## C6H10Br2HgN2S4 in P-1, at 3 GPa
r2SCAN+D3(BJ) results
average volume per atom: 11.9 Å^3/atom
observed: C6H10Br2HgN2S4 (P-1) at ambient pressure: volume 14.02 Å³/atom (293 K, diffraction)

## PdWHf2 in P4/mmm
DFT (PBEsol) results
average volume per atom: 17.8 Å^3/atom

## IrMnBr6 in P-31m
r2SCAN+U+rVV10 results
average volume per atom: 27.9 Å^3/atom

## LiNd4AuO8 in Cmmm
DFT (r2SCAN) results
average volume per atom: 14.0 Å^3/atom

## InSrNaF6 in P312
optB88-vdW results
average volume per atom: 16.2 Å^3/atom

## CuBaO2 in Cmcm
DFT (r2SCAN) results
average volume per atom: 16.5 Å^3/atom

## Li5NaBr6 in C2/m
DFT (r2SCAN) results
average volume per atom: 21.6 Å^3/atom

## HfCsAsS in P21/m
DFT (r2SCAN) results
average volume per atom: 27.2 Å^3/atom